First-principles data

rhombohedral PbZrO3 (space group R3c, #161)
functional: r²SCAN+rVV10
cell volume per atom: 14.3 Å³/atom
lab value: PbZrO3 (Pbam): volume = 14.27 Å³/atom (100 K, diffraction)

zinc-blende BeSe (space group F-43m, #216)
functional: DFT (LDA)
cell volume per atom: 16.4 Å³/atom

ThBiPo (space group P4/nmm, #129)
functional: DFT (PBEsol)
intrinsic resistivity at 300 K: 21.2 μΩ cm

CsRhPb4 intermetallic (space group I4/mcm, #140)
functional: DFT (PBE)
formation enthalpy: -0.15 eV per atom

tin lead selenide (SnPbSe2) (space group R-3m, #166), -1.2% equibiaxial strain in (10-10)
functional: DFT (PBEsol)
remark: without LO-TO splitting
highest optical phonon frequency at Γ: 144 cm⁻¹

Bi5Br9F6 (space group P31m)
functional: DFT (PBE)
density: 5.37 g/cm³
formation energy with respect to competing phases: 45 meV per atom
cohesive energy (E_coh): 2.99 eV per atom

Sr3Ca3P2N2 (space group R32, #155)
functional: DFT (PBEsol)
cell volume per atom: 22.6 Å³/atom

AlCl2F (space group Cmc21, #36)
functional: optB86b-vdW
density: 1.82 g/cm³
formation energy with respect to competing phases: 132 meV per atom

Sr2AlHO3 (space group I4mm)
functional: DFT (r2SCAN)
electronic part of the relative permittivity (ε_el): 3.53
lowest Γ-point optical vibrational wavenumber: 132 cm⁻¹
top of the phonon spectrum at Γ with the LO–TO correction applied: 1011 cm⁻¹
average frequency of the IR-active modes: 289 cm⁻¹

sodium lanthanum sulfide (NaLaS2) (space group R-3m, #166)
functional: r²SCAN, at 300 K with vibrations
phonon-corrected volume V at 300 K from the r2SCAN meta-GGA: 26.05 Å³/atom

WZ GaAs
functional: GFN1-xTB (tight binding)
G_Hill: 30.18 GPa
Hill-averaged Young's modulus: 76.75 GPa
energy relative to zinc blende: 4.43 meV per atom
Poisson's ratio (Hill): 0.272
empirically estimated Vickers hardness: 4.557 GPa
speed of sound (longitudinal, polycrystalline): 4.391 km s⁻¹
lab value: GaAs (F-43m): shear modulus = 46.6 GPa, Poisson's ratio = 0.24, Knoop hardness = 7.35 GPa (Knoop microindentation), longitudinal speed of sound = 5150 m/s; GaAs (zincblende, F-43m): Young's modulus = 120 GPa

thallium lutetium telluride (TlLuTe2) (space group R-3m, #166)
functional: r²SCAN+rVV10
formation enthalpy: -0.88 eV per atom

magnesium cadmium telluride (MgCd2Te3) (space group I-4m2, #119)
functional: PET-OMAD-S (machine-learned potential)
remark: without LO-TO splitting
highest optical phonon frequency at Γ: 257 cm⁻¹

actinium platinum silicide (AcPt2Si2) (space group C2/m, #12), (010) surface plane
functional: DFT (r2SCAN)
surface energy: 1.27 J/m^2

Pd4Cu3In intermetallic (space group P4/mmm, #123)
functional: DFT (r2SCAN)
intrinsic resistivity at 300 K: 3.2 μΩ cm

K3BC2N2 (space group Imm2, #44)
functional: r²SCAN+rVV10
formation enthalpy: -0.25 eV per atom

RbGeH3 (space group R3m, #160)
functional: r²SCAN+rVV10
density: 2.65 g/cm³
cohesive energy (E_coh): 2.55 eV per atom

sodium tin tungsten oxide (Na4SnW3O12) (space group Cc, #9)
functional: r²SCAN+rVV10
net spin moment: 0.00 μ_B/atom

cesium yttrium nickel arsenide (CsYNi4As4) (space group P4/mmm, #123)
functional: DFT (r2SCAN)
Fermi-level density of states: 0.48 per eV per atom

MgCu2-type ZrW2
functional: DFT (r2SCAN)
density of states within about 0.2 eV of the Fermi energy: 0.421 states/eV per atom
direction-averaged ω_p: 4.567 eV
direction-averaged ρλ: 15.80 10⁻¹⁶ Ω m²

titanium germanide (TiGe3) (space group I4/mmm, #139)
functional: rev-vdW-DF2
remark: doubtful: the cell is unstable against strain in DFT
second-order elastic constant C11: 109.8 GPa
second-order elastic constant C12: 125.5 GPa
second-order elastic constant C13: 57.20 GPa
second-order elastic constant C33: 115.6 GPa
second-order elastic constant C44: -17.81 GPa

LiPrNiSn intermetallic (space group F-43m, #216)
functional: DFT (r2SCAN)
cell volume per atom: 18.9 Å³/atom

GeBiSbTe4 (space group R3m, #160), 2D form, 1-layer-thick film
functional: DFT (LDA)
cleavage energy: 0.28 J/m^2

VSiF6 (space group P-31c)
functional: r²SCAN+U
density: 3.65 g/cm³
formation energy with respect to competing phases: 20 meV per atom